Task: estimate the r²SCAN result for hexagonal MgAuP (space group P63/mmc) (12 GPa).
Answer: lattice constant a 4.088 Å, lattice constant c 6.689 Å, density 8.656 g/cm³, mean distance to the nearest neighbour 2.537 Å, shortest distance from Au to its first shell of neighbours 2.360 Å and longest distance from Au to its first shell of neighbours 2.360 Å

Task: estimate the r²SCAN result for Mn_Cr in tetragonal CrRh2Sb (space group I4/mmm) (1/8 substitution).
Answer: lattice constant a 4.109 Å, lattice constant c 7.230 Å, mean distance from the doped site to its 12 nearest neighbours 2.795 Å and change in volume per atom 0.107 %

Q: What does r²SCAN give for monoclinic Nb9Fe2Ru (space group C2/m) ((001)-plane biaxial strain: +2%)?
A: The lattice constant a is 9.216 Å, the lattice constant b is 6.501 Å, the lattice constant c is 7.009 Å, the density is 8.780 g/cm³, the mean distance to the nearest neighbour is 2.727 Å and the shortest distance from Ru to its first shell of neighbours is 2.768 Å.

Experiment gives ZnGeAs2 (I-42d) a = 5.672, c = 11.153 Å (chalcopyrite, 298 K).
Q: What does r²SCAN give for chalcopyrite ZnGeAs2 (space group I-42d)?
A: The lattice constant a is 5.672 Å and the lattice constant c is 11.203 Å.

Experimentally, CS2 (phase not stated) at ambient pressure has a density of 1.5539 g/cm³ (157.5 K).
Q: What does HSE06+D3 give for orthorhombic carbon bisulfide (CS2) (space group Pbcn) (2 GPa)?
A: The lattice constant a is 5.611 Å, the lattice constant b is 7.290 Å, the lattice constant c is 6.799 Å, the density is 1.818 g/cm³, the mean distance to the nearest neighbour is 1.539 Å and the mean distance from the S site to its first shell of neighbours is 1.539 Å.

Task: estimate the r²SCAN+D3(BJ) result for monoclinic Hf2Se3Te (space group C2/m).
Answer: lattice constant a 26.56 Å, lattice constant b 3.797 Å and lattice constant c 6.585 Å

In the lab, NiAl (Pm-3m) shows a = 2.89 Å (β, cP2) and a density of 5.86 g/cm³.
Task: estimate the r²SCAN result for beta-nickel monoaluminide.
Answer: lattice constant a 2.863 Å, density 6.064 g/cm³, mean distance to the nearest neighbour 2.479 Å and mean distance from Ni to its 8 nearest neighbours 2.479 Å

Experimentally, VNi3 (I4/mmm) has a = 3.543, c = 7.221 Å.
Q: What does r²SCAN give for D022 VNi3 (space group I4/mmm)?
A: The lattice constant a is 3.490 Å, the lattice constant c is 7.130 Å, the density is 8.682 g/cm³ and the mean distance to the nearest neighbour is 2.468 Å.

Task: estimate the vdW-DF2 result for orthorhombic LaAl (space group Cmcm).
Answer: lattice constant a 9.681 Å, lattice constant b 7.881 Å and lattice constant c 5.935 Å

Task: estimate the r²SCAN+D3(BJ) result for monoclinic Ga8Te3Se5 (space group Pm).
Answer: lattice constant a 6.720 Å, lattice constant b 3.884 Å and lattice constant c 16.41 Å

Q: What does r²SCAN+D3(BJ) give for C18H12N6NiS4 (space group P-1)?
A: The lattice constant a is 7.329 Å, the lattice constant b is 8.843 Å, the lattice constant c is 9.294 Å, the density is 1.655 g/cm³, the mean distance to the nearest neighbour is 1.209 Å and the shortest distance from C to its first shell of neighbours is 1.080 Å.

Q: What does HSE give for trigonal Cd7BeS6Se2 (space group P3m1) ((11-20)-plane biaxial strain: -2%)?
A: The lattice constant a is 4.084 Å, the lattice constant c is 26.59 Å, the density is 4.851 g/cm³, the mean distance to the nearest neighbour is 2.464 Å, the shortest distance from Cd to its first shell of neighbours is 2.519 Å and the longest distance from Cd to its first shell of neighbours is 2.626 Å.

Q: What does r²SCAN give for tetragonal ScNbGe (space group I4/mmm)?
A: The lattice constant a is 3.895 Å, the lattice constant c is 14.93 Å, the density is 6.175 g/cm³, the mean distance to the nearest neighbour is 2.792 Å and the shortest distance between two atoms is 2.754 Å.

Task: estimate the GGA-PBEsol result for a (10-10) film of CaLa2Te3 (about 12 Å thick ({211} on the underlying cubic axes)).
Answer: lattice constant a 4.487 Å, lattice constant b 11.06 Å, mean distance to the nearest neighbour 3.077 Å and height between the outermost atoms 10.17 Å

Q: What does r²SCAN give for tetragonal Ba2IrPt3Ge4 (space group P-4m2)?
A: The lattice constant a is 4.416 Å and the lattice constant c is 10.61 Å.

Experiment gives Mg(OH)2 (P-3m1) a = 3.14 Å (brucite).
Task: estimate the HSE06+D3 result for brucite MDH (space group P-3m1).
Answer: lattice constant a 3.119 Å and lattice constant c 4.582 Å

Q: What does r²SCAN give for CoNi2 (space group I4/mmm) (+0.5% biaxial strain in the (001) plane)?
A: The lattice constant a is 2.459 Å, the lattice constant c is 10.52 Å, the density is 9.205 g/cm³, the mean distance to the nearest neighbour is 2.459 Å, the shortest distance from Ni to its first shell of neighbours is 2.459 Å and the longest distance from Ni to its first shell of neighbours is 2.479 Å.

Task: estimate the r²SCAN result for trigonal Cs2LiCrH6 (space group P-3m1) (magnetic ordering: ferromagnetic).
Answer: lattice constant a 6.260 Å, lattice constant c 4.996 Å, density 3.240 g/cm³ and mean distance to the nearest neighbour 2.055 Å

Q: What does r²SCAN give for La8As4Sb3P (space group I4/mmm) (+1.5% uniaxial strain along [001])?
A: The lattice constant a is 8.923 Å, the lattice constant c is 12.84 Å, the density is 5.871 g/cm³, the mean distance to the nearest neighbour is 3.130 Å, the shortest distance from P to its first shell of neighbours is 3.065 Å and the longest distance from P to its first shell of neighbours is 3.137 Å.

Measurements on AgIn5Se8 (P-42m) find a = 5.793, c = 11.622 Å (diffraction).
Q: What does r²SCAN give for tetragonal AgIn5Se8 (space group P-42m)?
A: The lattice constant a is 5.839 Å, the lattice constant c is 11.95 Å, the density is 5.353 g/cm³, the mean distance to the nearest neighbour is 2.591 Å and the mean distance from In to its 4 nearest neighbours is 2.617 Å.

Q: What does r²SCAN give for rhombohedral Cu3NbS3Se (space group R3m)?
A: The lattice constant a is 7.885 Å and the lattice constant c is 9.410 Å.

Q: What does HSE give for monoclinic ZnN6 (space group C2) ((001)-plane biaxial strain: -1%)?
A: The lattice constant a is 11.04 Å, the lattice constant b is 5.692 Å, the lattice constant c is 7.293 Å, the density is 2.415 g/cm³, the mean distance to the nearest neighbour is 1.280 Å and the shortest distance from N to its first shell of neighbours is 1.133 Å.

Task: estimate the r²SCAN result for orthorhombic VMoPtNi (space group Pmmm).
Answer: lattice constant a 3.597 Å, lattice constant b 3.777 Å, lattice constant c 3.956 Å, density 12.38 g/cm³ and mean distance to the nearest neighbour 2.608 Å

Task: estimate the r²SCAN result for tetragonal Hf3RuZn2 (space group P4/mmm).
Answer: lattice constant a 3.251 Å, lattice constant c 9.865 Å, density 12.22 g/cm³ and mean distance to the nearest neighbour 2.815 Å